When rhombohedral CaCdC2O6 (#148) is calculated with PET-OMAD-S (machine-learned potential), the Hill-averaged shear modulus G_H is 32.70 GPa, the VRH Young's modulus is 87.48 GPa, the ω_max(Γ) of the simulation cell is 1391 cm⁻¹, the mixing energy relative to CaCO3 and CdCO3 in the R-3c structure is -2.249 meV per atom, the polycrystalline Poisson's ratio ν (Hill average) is 0.338 and the isotropic aggregate V_P is 5.895 km/s.
We ran DFT-PBE on rhombohedral silver bifluoride (#166) and found that its effective mass of electrons is 0.58 m₀.
We ran r2SCAN+rVV10 on tetragonal mercury cadmium selenide Hg4CdSe5 (#119) and found that its ρ_calc is 7.53 g cm⁻³, its signed distance to the hull of all other phases (positive above) is 21 meV per atom, its cohesive energy E_c is 2.11 eV per atom and its total density of states (TDOS) at E_F is 0.00 per eV per atom.
When a neutral vacancy on the F sublattice (V_F) in cubic perovskite rubidium calcium fluoride (cell size N_atoms = 40) is calculated with DFT-HSE06, the calculated widest band gap in the vicinity of the Fermi level is 6.248 eV, the calculated highest occupied to lowest unoccupied eigenvalue gap is 1.391 eV, the total spin moment m_s of the cell is 1 Bohr magnetons and the highest spin magnetic moment among all atomic sites is 0.043 Bohr magnetons. Experiment gives undoped RbCaF3 (Pm-3m) a band gap of 10.9 eV.
When ZrPtGe (P-62m) is calculated with DFT-r2SCAN, the magnetic moment is 0.00 Bohr magnetons per atom.
When tetragonal BeB2C2 (#115) is calculated with DFT-PBE, the ρ_calc is 2.88 g cm⁻³, the signed distance to the hull of all other phases (positive above) is 169 meV per atom and the cohesive energy E_c is 6.34 eV per atom.
When tetragonal GaB2P3 (#119) is calculated with DFT-PBEsol, the elastic stiffness coefficient c13 is 75.96 GPa, the elastic stiffness coefficient c33 is 262.1 GPa, the elastic stiffness coefficient c44 is 114.0 GPa, the polycrystalline Poisson's ratio ν (Hill average) is 0.197, the Vickers hardness H_V from an empirical formula is 15.25 GPa and the isotropic aggregate V_P is 8.591 km/s.
We ran DFT-r2SCAN on cubic intermetallic ScZrRh6Be (#216) and found that its ΔH_f is -0.70 eV per atom.
We ran r2SCAN+rVV10 on NaInS2 (R-3m) and found that its ρ_calc is 4.06 g cm⁻³, its signed distance to the hull of all other phases (positive above) is -81 meV per atom and its cohesive energy E_c is 3.60 eV per atom.
When CsPrCdTe3 (Cmcm) is calculated with DFT-PBE, the ΔH_f is -1.12 eV per atom.
We ran DFT-PBEsol on orthorhombic zirconium titanium nitride ZrTiN (#31) (remark: without LO-TO splitting) and found that its ω_max(Γ) is 588 cm⁻¹.
We ran PBEsol with the coupling to phonons on ThAg2 (P6/mmm) and found that its Sommerfeld constant γ is 4.34 mJ/(mol K²).